First-principles data

r2SCAN predicts that Ba2ZnS2F2 (P-4m2) (at 300 K) has a median phonon MFP for thermal transport of 22 nm, a median vg (heat carriers) of 2.1 km/s and a κ-weighted median phonon relaxation time of 10 ps.
r²SCAN+rVV10 gives PaAcS4 (No. 123) a formation energy per atom of -2.1 eV per atom.
r²SCAN shifted to the HSE06 gap gives Be4LiP3 (No. 166) a calculated energy difference ΔE (absorption onset minus band gap) of 1.30 eV, a direct absorption edge (α = 10 μm⁻¹) of 2.88 eV, an optical absorption coefficient for vertical transitions at a wavelength of 589 nm of 0.00 per μm and an ideal solar conversion efficiency of a 0.5 micron thick PV cell without phonon-assisted absorption of 3.5 %.
r²SCAN+rVV10 predicts that a SrHg(110)/MgAl2Se4(0001) junction (remark: this method failed a lab check: work of separation) has a separation work of 0.393 J/m^2.
r²SCAN+rVV10 gives CeLa2Tl3S6 (No. 12) an energy above the convex hull of 6 meV/atom, an E_coh per atom of 4.91 eV per atom, a mass per unit volume of 5.92 g cm⁻³ and a spin-orbit-corrected formation energy per atom of -1.677 eV per atom.
r2SCAN gives NaSbP2S6 (P21) an electronic dielectric constant of 5.45, an ε0 − ε∞ of 8.78, a refractive index n of 2.33, a n_max − n_min of 0.121, a reflectance R (hν < Eg) of 0.160 and a clamped-ion polarisability of 33.8 Å³ per formula unit.
r²SCAN+rVV10 gives InSrRbCl6 (No. 163) an electron density-of-states effective mass of 0.93 m0, a conduction-band effective DOS at 300 K of 2.3e+19 per cm³, an energy offset of the second conduction band from the first of 0.11 eV, a hole effective mass mh* of 16 m0, a m*_DOS,h of 24 m0 and an effective valence band density of states (300 K) of 2.9e+21 per cm³.
r²SCAN+U gives MnMg14CaO16 (No. 47) a maximum integrated spin magnetization within an atomic sphere of 4.10 μ_B.
r2SCAN gives Os4Tm5Ge10 (No. 127) a DOS at EF with SOC of 0.50 per eV per atom.
r2SCAN gives SnCoMn (No. 59) a mean Mn Bader volume of 12.3 Å³, a mean Co Bader volume of 14.1 Å³ and a mean Sn Bader volume of 20.1 Å³.
r²SCAN+rVV10 predicts that EuK2GeSe5 (No. 14) has a mean Bader effective charge QB of K of 0.81 e, a mean Bader effective charge QB of Eu of 1.50 e, a mean Bader effective charge QB of Ge of 1.01 e and a mean Bader effective charge QB of Se of -0.83 e.
r2SCAN predicts that BaCaAu2In2 (P-3m1) has a nearest-neighbour Au–In distance of 2.81 angstrom, a nearest-neighbour Ca–Au distance of 3.21 angstrom and a nearest-neighbour Ba–In distance of 3.72 angstrom.
r²SCAN+U predicts that PuCdF6 (No. 166) has an energy above the convex hull of 83 meV/atom and a mass per unit volume of 4.66 g cm⁻³.
r²SCAN+rVV10 predicts that TaCs2I5Cl (No. 107) has a maximum integrated spin magnetization within an atomic sphere of 0.51 μ_B.
PBEsol gives VLaNaO4 (No. 129) (remark: not the ground state) a min. optical phonon freq. at Γ (imag. as negative) of 69.87 cm-1.
r2SCAN gives HfSiO4 (I41/amd) (temperature: 300) a lattice contribution to the thermal conductivity at 300 K, maximized over direction (Boltzmann equation, r2SCAN functional) of 22.25 W/mK, an isotopically pure average lattice thermal conductivity at 300 K (r2SCAN, BTE) of 20.45 W/mK, a τ_4ph⁻¹/τ_tot⁻¹ for heat-carrying modes (r2SCAN-BTE, T = 300 K) of 3.2 %, a mean free path above which phonons carry half of the heat at 300 K (Boltzmann transport, r²SCAN) of 88.5 nm, a lattice thermal conductivity κa at 300 K from r2SCAN BTE calculations of 19.35 W/mK and a κph(300 K) parallel to b from the Peierls–Boltzmann equation at the r²SCAN level of 19.35 W/mK. Experimentally, it has a thermal conductivity of 11 W/(m K) (polycrystal, 295 K).
r2SCAN predicts that hafnium germanate (No. 141) has an area-weighted mean surface energy from the Wulff construction of 1.25 J/m^2, a surface area fraction of the dominant form on the equilibrium crystal shape of 53 %, a Wulff shape flatness of 1, an elongation of the Wulff shape of 1.568, a degree of sphericity of the equilibrium crystal habit of 0.87 and an E_form (5 nm NP) of -2.683 eV per atom.
r²SCAN+rVV10 predicts that a (011) slab of CsNH4O (No. 14) (terminated by H (out of NH2O) over NHO (out of NH2O) and CsH) has a surface energy of 0.4 J/m^2.
optB88-vdW gives Cd3SbI3 (No. 221) an average volume per atom of 33 Å3/atom.
r2SCAN gives Nb6PdPt (Pm-3) a B0 of 206 GPa.
r2SCAN predicts that a configurationally random alloy of Lu0.5Sc1.5Si2O7 (No. 12) has an average volume per atom of 12 Å3/atom.
r2SCAN predicts that Sr2ZnIn (P4/mmm) has an interband imaginary permittivity ε″ at 0.5 eV of 146, an interband imaginary permittivity ε″ at 0.75 eV of 45, an interband imaginary permittivity ε″ at 1 eV of 21, an interband imaginary permittivity ε″ at 1.25 eV of 18, an interband imaginary permittivity ε″ at 1.5 eV of 15 and an interband imaginary permittivity ε″ at 2 eV of 11.
r2SCAN predicts that Bi3La3Li6Te4O24 (No. 214) (temperature: 300) has a lattice contribution to the thermal conductivity at 300 K, maximized over direction (Boltzmann equation, r2SCAN functional) of 0.93 W/mK, an isotopically pure average lattice thermal conductivity at 300 K (r2SCAN, BTE) of 0.94 W/mK, a τ_4ph⁻¹/τ_tot⁻¹ for heat-carrying modes (r2SCAN-BTE, T = 300 K) of 17.4 %, a mean free path above which phonons carry half of the heat at 300 K (Boltzmann transport, r²SCAN) of 1.3 nm, a lattice thermal conductivity κa at 300 K from r2SCAN BTE calculations of 0.93 W/mK and a κph(300 K) parallel to b from the Peierls–Boltzmann equation at the r²SCAN level of 0.93 W/mK.
r²SCAN+rVV10 predicts that Sn3O5Te (P21) has a mass per unit volume of 6.47 g cm⁻³, an E_compound − E_competing phases of 33 meV/atom, an E_coh per atom of 4.64 eV per atom and a N(EF) of 0.02 per eV per atom.